First-principles data

orthorhombic GaZr6C4 [Cmcm, #63]
functional: r²SCAN
remark: the magnetic order is undecided
max. atomic moment: 0.05 μB
saturation magnetic polarisation Js: 0.02 T
magnitude of the spin polarization at the Fermi level: 0.00 %

trigonal manganese(IV) oxide [P-31m, #162]
functional: r²SCAN
max. atomic moment: 2.41 μB
saturation magnetic polarisation Js: 0.00 T
ferromagnetic stabilization energy relative to the lowest competing magnetic order: -67 meV per magnetic atom
lab value: MnO2 (P42/mnm): ordered moment = 2.34 μB (for Mn)